First-principles data

According to HSE06, MgScGa$_2$ (P4/mmm) has a volume of 18.1 Å³ per atom.

According to BEEF-vdW, HfMo4Se9Te (P3m1) has a volume of 22.9 Å³ per atom.

According to r2SCAN, CsWO$_2$F$_3$ (Imma) has a volume of 18.5 Å³ per atom.

At the r2SCAN level, Y4RuSb (C2/c) shows a volume of 27.9 Å³ per atom.

At the r2SCAN level, W$_3$RuIr$_2$ (P4/mmm) shows a volume of 14.8 Å³ per atom.

According to SevenNet-l3i5 (machine-learned potential), CuAgBiF$_8$ (Cm) ([100] axis strained uniaxially by -1.5%) has a volume of 15.4 Å³ per atom.

According to r2SCAN, Cd$_5$S$_2$Se$_2$Te (R3m) has a volume of 28.6 Å³ per atom.

According to r2SCAN, Ce$_2$PuHf$_3$N$_6$ (C2/m) has a volume of 13.5 Å³ per atom.

According to r2SCAN, Y$_3$Mg$_2$In$_4$ (C2/m) has a volume of 25.1 Å³ per atom.

At the r2SCAN+rVV10 level, MgTe (magnesium telluride) (P6$_3$/mmc) shows a volume of 31.4 Å³ per atom. Experiment gives MgTe (P63mc) a volume of 32.42 Å³/atom (diffraction).

At the LDA level, ZrAuLi (I4mm) shows a volume of 16.8 Å³ per atom.

According to HSE06, Ca3SiO (Pnma) (-0.75% uniaxial strain along [100]) has a volume of 20.8 Å³ per atom. As measured, unstrained Ca3SiO (Pnma) has a volume of 20.98 Å³/atom (diffraction).

According to LDA, CsRbLi$_3$I$_5$ (Cm) has a volume of 33.9 Å³ per atom.

According to r2SCAN, Sc$_5$Mg$_4$Ni (P4/mmm) has a volume of 21.8 Å³ per atom.

At the WC level, Ga2Te5 (I4/m) (-1.2% biaxial strain in the (001) plane) shows a volume of 30.0 Å³ per atom.

At the HSE06 level, PdAuSn$_6$ (R-3) shows a volume of 24.8 Å³ per atom.

At the HISS level, KAuSe$_2$ (P4/mbm) ((100) biaxial strain, ε = -2%) shows a volume of 27.6 Å³ per atom. In the lab, unstrained KAuSe2 (P4/mbm) shows a volume of 27.16 Å³/atom (diffraction).

According to r2SCAN+rVV10, CaY$_2$S$_4$ (Pnma) has a volume of 23.5 Å³ per atom.

At the LDA level, In$_2$BiSb (P-4m2) shows a volume of 35.3 Å³ per atom.

At the PBEsol level, LaSb2O4Br (P4/mmm) shows a volume of 16.8 Å³ per atom.

At the PET-OMat-S (machine-learned potential) level, LaPdIn$_2$Si (Imm2) shows a volume of 22.6 Å³ per atom.

According to r2SCAN, LaCu$_3$Al$_2$ (Cmcm) has a volume of 17.4 Å³ per atom.

At the r2SCAN+rVV10 level, tetragonal indium(II) telluride shows a volume of 32.0 Å³ per atom. As measured, InTe (Fm-3m) has a volume of 29.22 Å³/atom (diffraction).

At the rVV10 level, SnO (tin(II) oxide) (Pmn2$_1$) shows a volume of 19.7 Å³ per atom. Experiment gives SnO (P4/nmm) a volume of 18.13 Å³/atom (296 K, diffraction).